Computed values

CoO(OH) in Pmn2_1, No. 31, no spin by r2SCAN+U => theoretical band gap 2.0 eV
GaP (dopant: Mg, doping level: 1×10¹³/cm³, strain: +0.6%) by VASP (r2SCAN) => binding energy (BE) 44.4 meV, rms radius r_rms 2.50 nm
CaBi intermetallic in P4/mmm, No. 123 by DFT (r2SCAN) => density 6.74 g cm⁻³, E_hull (compound itself excluded from the hull) 93 meV/atom, E_coh 3.03 eV per atom, density of states at the Fermi level 0.32 per eV per atom
NaNbSeS in P-6m2, No. 187 by HSE06@PBE => theoretical band gap 1.0 eV
HgCdSeTe in Pmm2 by PET-OMAD-S (machine-learned potential) => lowest zone-centre optic mode frequency (negative when imaginary) 20.02 cm^-1
hexagonal MoP, at 2 GPa by AM05 => average DOS within approximately ±0.2 eV of the Fermi level 0.372 states/eV per atom, mean magnitude of the group velocity on the Fermi surface 6.462 10⁵ m/s, direction-averaged ω_p 5.645 eV, ħω_p,ab 5.341 eV, intraband plasma frequency ω_p (E ∥ c) 6.209 eV, bulk resistivity × MFP, directional mean 10.95 10⁻¹⁶ Ω m²
barium calcium titanium oxide (BaCaTi2O6) in Amm2, No. 38 by DFT (r2SCAN) => theoretical lowest direct bandgap 2.916 eV
actinium vanadium rhenium oxide (Ac2VReO6) in Fm-3m, No. 225 by DFT (r2SCAN) => density 10.07 g cm⁻³, E_hull (compound itself excluded from the hull) 192 meV/atom, E_coh 6.48 eV per atom
magnesium manganese antimonide (MgMn2Sb2) in P4_2/nmc, No. 137 by r2SCAN+rVV10 => density 4.73 g cm⁻³, E_coh 3.12 eV per atom
tantalum niobium carbide (TaNbC2) in P4/mmm, No. 123 by DFT (PBEsol) => average DOS within approximately ±0.2 eV of the Fermi level 0.330 states/eV per atom, mean magnitude of the group velocity on the Fermi surface 8.658 10⁵ m/s, G_H 209.2 GPa, E_VRH 519.0 GPa, stiffness matrix element C11 593.7 GPa, stiffness matrix element C12 253.0 GPa
cadmium chloride (CdCl2) in Pnnm, No. 58 by DFT (LDA) => volume 23 Å3/atom; vs experiment: CdCl2 (R-3m): volume = 24.94 Å³/atom (diffraction)
B1 PbS by DFT (PBEsol) => volume 26 Å3/atom; vs experiment: volume = 26.15 Å³/atom (diffraction)
CsCl-type YZn, +1.5% uniaxial strain along [001] by DFT (PBEsol) => volume 22 Å3/atom; vs experiment: unstrained YZn (Pm-3m): volume = 22.56 Å³/atom (diffraction)
scandium indium nitride (Sc2InN3) in I4/mmm, No. 139, +1.5% biaxial strain in the (001) plane by r2SCAN+rVV10 (remark: doubtful) => directionally averaged hole effective mass (harmonic mean) 0.402 mₑ
Ga-doped Ge (10^20.25 cm⁻³) grown at 600 °C by our DFT code (r2SCAN) => common logarithm of the number of holes per cubic centimeter 20.25
hafnium titanium oxide (HfTi3O8) in Pmmm, No. 47 by PET-OMAD-S+D3(BJ) (machine-learned potential) => volume 11 Å3/atom
LiAlGeSe4 in I222, No. 23, (101) surface by r2SCAN+rVV10 => γ_surf 0.2 J/m2
SrMg5Sb2As2 in P-3m1, No. 164 by DFT (r2SCAN) => minimum eigenvalue of the hole effective-mass tensor 0.83 mₑ, hole effective mass in the heaviest direction 3.84 mₑ, hole density-of-states effective mass 2.31 mₑ, separation ΔE between the top valence band and the next lower band at the hole band edge 0.00 eV, smallest energy separation to the next band among states near the valence band maximum 0.00 eV, energy separation between the VBM and the opposite-spin valence band edge 0.00 eV
In2SCl3 in R-3m, No. 166 by r2SCAN+rVV10, averaged at 300 K => direction-averaged hole mass 2.03 mₑ
rhombohedral GdOF by hybrid DFT (HSE06) => theoretical minimum direct band gap 6.37 eV, density 7.67 g cm⁻³; vs experiment: GdOF (phase not stated): density = 7.67 g/cm³
K2Sn2SbAs in Pmc2_1, No. 26 by HSE06 with spin-orbit coupling => energy gap E_g from the HSE06 hybrid functional with spin–orbit interaction 0.61 eV, spin splitting at the top of the valence band with the HSE06 hybrid functional 99 meV, uniaxial share of the spin texture around the valence band maximum, calculated with HSE06 61 %, CBM spin splitting (HSE06) 29 meV
tantalum nickel germanide (Ta5Ni2Ge3) in C2/m, No. 12 by DFT (r2SCAN) => density 13.26 g cm⁻³, E_hull (compound itself excluded from the hull) 158 meV/atom, E_coh 6.33 eV per atom, density of states at the Fermi level 0.58 per eV per atom
CaZn2P2 in P-3m1 by DFT (LDA) => directionally averaged hole effective mass (harmonic mean) 0.211 mₑ
HfBe intermetallic in Cmmm, No. 65 by DFT (PBE) (remark: doubtful: it includes the strain energy of another functional's geometry) => mixing energy relative to Be and Hf in the P63/mmc structure -83.85 meV/atom
zinc-blende GaAs in F-43m by DFT (PBEsol) => directionally averaged hole effective mass (harmonic mean) 0.066 mₑ, G_H 42.95 GPa, E_VRH 106.8 GPa, stiffness matrix element C11 109.1 GPa, stiffness matrix element C12 49.45 GPa, stiffness matrix element C44 54.82 GPa; vs experiment: hole mass = 0.45 m_e (300 K), shear modulus = 48.8 GPa (zincblende, isotropic polycrystal average), Young's modulus = 116 GPa, C11 = 119 GPa (300 K), C12 = 53.72 GPa (β-ZnS type, single crystal, 298 K), C44 = 59 GPa (zincblende)
Au2O(CO3) in P-1, No. 2 by r2SCAN+rVV10 => density 8.13 g cm⁻³, E_hull (compound itself excluded from the hull) 83 meV/atom, E_coh 4.41 eV per atom
tin hafnium oxide (SnHfO3) in R-3, No. 148, freestanding sheet, 2 layers by rev-vdW-DF2 => cleavage energy 0.2 J/m2
SrAcO2I in Cmcm, No. 63, temperature: 300 by self-consistent phonons (a learned potential corrected by r2SCAN, on DFT's structure as the potential relaxed it when warm) => static ω_min in the supercell (SCPH, r2SCAN-corrected ML potential, T = 300 K) 12 cm^-1, static ω of the softest cell-doubling phonon (T = 300 K, SCPH, r²SCAN-corrected ML potential) 18 cm^-1, static-limit frequency of the softest q = 0 optical phonon at 300 K from SCPH with a machine-learned force field corrected to r²SCAN 39 cm^-1, static ω of the lowest optical phonon at Γ (if polar, T = 300 K, SCPH, r²SCAN-corrected ML potential) 39 cm^-1, vibrational anharmonicity σ at 300 K calculated by SCPH with an r2SCAN-corrected machine-learning force field 0.22, volume at 300 K from SCPH with an r2SCAN-corrected machine-learned potential 26.41 Å3/atom
La2DyCuS5 in Cmc21 by DFT (PBE) (remark: 4f moments left out) => magnetic moment 0.0 μB per atom
ruthenium osmium silicide (RuOs3Si4) in R3, No. 146, gap: HSE06, wavelength: 589, thickness: 500 by r2SCAN with independent particles and HSE06's gap, where absorption reaches 1 per μm (remark: by direct transitions alone, 0.08 eV above the indirect gap) => E(α = 1 μm⁻¹) 1.08 eV
Si(NH)–S–Si dimer terminated by HO (left) and OH (right) under +0.5% strain by VASP (PBE, initial state) => oxygen 1s binding-energy shift ΔE_B 0.21 eV, Si 2p binding energy shift of the left atom 0.66 eV, 2p core-level shift (CLS) of the right-hand silicon atom 0.83 eV
manganese molybdenum nitride (MnMoN2) in P6_3/mmc, No. 194 by DFT (LDA) => attenuation length at a wavelength of 30.4 nm from time-dependent DFT 12.3 nm, attenuation length at a wavelength of 58.4 nm from time-dependent DFT 5.6 nm, TD-DFT reflectivity R at λ = 30.4 nm 1.05 %, TD-DFT reflectivity R at λ = 58.4 nm 20.6 %